DFT results

Measurements on ScCuO2 (R-3m) find an optical gap of 3.88 eV (3-layer polytype, powder, UV-vis absorption spectra). At the DFT-HSE06 level, rhombohedral ScCuO$_{2}$ shows a calculated widest DOS gap near the Fermi level E$_{F}$ of 3.597 eV and a calculated highest occupied to lowest unoccupied eigenvalue gap of 3.597 eV.
At the r²SCAN+rVV10 level, P4/ncc Sr3SiO5(110) on P21/c TaON(100) shows a work of separation (WoS) of 1.58 J/m^2, a minimum distance across the interface d$_{min}$ of 1.86 Å and an interface dipole of -3.42 eV.
At the DFT-r2SCAN level, V$_{12}$IrSi$_{3}$ (Pmmm, #47) shows an elastic modulus c$_{44}$ of 98.2 GPa, an elastic modulus c$_{55}$ of 105 GPa and an elastic modulus c$_{66}$ of 96.7 GPa.
At the DFT-r2SCAN level, a neutral Ni vacancy in W2NiPt3 (Pm) shows a vacancy-induced change in total magnetic moment of 0.00 μ_B.
At the r²SCAN+rVV10 with HSE06 band edges level, tetragonal CuMnAs (001) on a cubic LaAlO$_{3}$ (100) substrate (remark: this method failed a lab check: a barrier's change between two metals on one substrate) shows an n-type SBH of 1.39 eV and a p-type SBH of 3.48 eV.
According to DFT-r2SCAN, Y$_{7}$C$_{2}$Sb$_{3}$ (Cmmm, #65) has a principal EFG component V$_{zz}$ at the C site of -0.48 ×10²¹ V/m² and an asymmetry parameter of the electric field gradient at C of 0.95.
At the r²SCAN shifted to the HSE06 gap level, NdHo$_{3}$S$_{6}$ (P2$_{1}$/m, #11) (remark: 4f levels left out) shows a calculated absorption onset relative to the band gap of 0.67 eV, an energy at which direct absorption first reaches 10 per micrometre of 3.81 eV, a direct-transition absorption coefficient α(589 nm) of 0.045 per μm and an ideal PCE at 0.5 μm absorber thickness (direct transitions only) of 10.0 %.
According to DFT-r2SCAN, marcasite CoS$_{2}$ has a real part of the dielectric constant at a wavelength of 633 nm of 11 and an imaginary part of the dielectric function at 633 nm of 6.9.